| Crystal | Space group | Method | Remark | Result | experiment |
|---|---|---|---|---|---|
| LaCrSe3 | Pnma | r2SCAN+rVV10 | - | largest atomic moment 2.89 μB; magnetisation 0.00 T; lead of parallel spins over the best other order -3 meV per magnetic atom | - |
| hexagonal CoNi₃ | P6₃/mmc | r2SCAN | - | largest atomic moment 2.08 μB; magnetisation 1.15 T; size of the spin polarisation at Fermi level 78 %; lead of parallel spins over the best other order 70 meV per magnetic atom | CoNi3 (alloy, Fm-3m): saturation moment per atom 0.9625 μB (magnetic induction); CoNi3 (Fm-3m): ordered moment 1.9 μB (for Co, neutron diffraction) |
| MnGeO4 | I41md | r2SCAN | - | largest atomic moment 2.44 μB; magnetisation 0.00 T; lead of parallel spins over the best other order -26 meV per magnetic atom | - |
| trigonal Ni₃BeZn₂ | P3̄m1 | r2SCAN | the magnetic order is undecided | largest atomic moment 0.18 μB; magnetisation 0.09 T; size of the spin polarisation at Fermi level 18 %; lead of parallel spins over the best other order 4 meV per magnetic atom | - |
| monoclinic Mg₅VO₆ | C2/m | r2SCAN+U | - | largest atomic moment 2.24 μB; magnetisation 0.00 T; lead of parallel spins over the best other order -4 meV per magnetic atom | - |
| tetragonal MgFe₂Ir₄Al | P4/mmm | r2SCAN | - | largest atomic moment 3.49 μB; magnetisation 0.96 T; size of the spin polarisation at Fermi level 80 %; lead of parallel spins over the best other order 164.2 meV per magnetic atom | - |
| triclinic copper(II) hexafluorotitanate | P1̄ | r2SCAN+U+rVV10 | - | largest atomic moment 0.80 μB; magnetisation 0.00 T; lead of parallel spins over the best other order -2 meV per magnetic atom | - |
| monoclinic NiScSe | P2/m | r2SCAN+rVV10 | the magnetic order is undecided | largest atomic moment 0.86 μB; magnetisation 0.09 T; size of the spin polarisation at Fermi level 30 %; lead of parallel spins over the best other order 0.0 meV per magnetic atom | - |
| Nb3VN4 | P63/mmc | r2SCAN | the magnetic order is undecided | largest atomic moment 1.41 μB; magnetisation 0.00 T; size of the spin polarisation at Fermi level 0.00 % | - |
| Na8Tl7Ni8(BF4)F44 | P1 | HSE06 | the magnetic order is undecided | largest atomic moment 1.76 μB; magnetisation 0.00 T; lead of parallel spins over the best other order 0.0 meV per magnetic atom | - |
| FeSi-type manganese monosilicide | - | r2SCAN | - | largest atomic moment 2.19 μB; magnetisation 1.00 T; size of the spin polarisation at Fermi level 65 %; lead of parallel spins over the best other order 59 meV per magnetic atom | ordered moment 0.4 μB (B20, for Mn, approximate, low-temperature helical phase), saturation magnetisation 0.188 T (field-induced saturation, low temperature) |
| monoclinic V₅Se₂S₆ | C2/m | r2SCAN | - | largest atomic moment 1.80 μB; magnetisation 0.44 T; lead of parallel spins over the best other order 6 meV per magnetic atom | - |
| Ni3Hf7S14 | P-3 | PBEsol | the magnetic order is undecided | largest atomic moment 0.16 μB; magnetisation 0.00 T; size of the spin polarisation at Fermi level 41 %; lead of parallel spins over the best other order 1 meV per magnetic atom | - |
| Mn2CrO6 | P42/mnm | r2SCAN | - | largest atomic moment 2.42 μB; magnetisation 0.00 T; lead of parallel spins over the best other order -39 meV per magnetic atom | - |
| orthorhombic MnPd₂ | Cmmm | r2SCAN | - | largest atomic moment 4.16 μB; magnetisation 0.00 T; size of the spin polarisation at Fermi level 0.00 %; lead of parallel spins over the best other order -58 meV per magnetic atom | MnPd2 (orthorhombic, Pnma): ordered moment 4 μB (powder, for Mn, sample with 32 at% Mn, neutron diffraction) |
| monoclinic Ce₅N₄F | C2/m | r2SCAN | - | largest atomic moment 0.74 μB; magnetisation 0.00 T; size of the spin polarisation at Fermi level 0.00 % | - |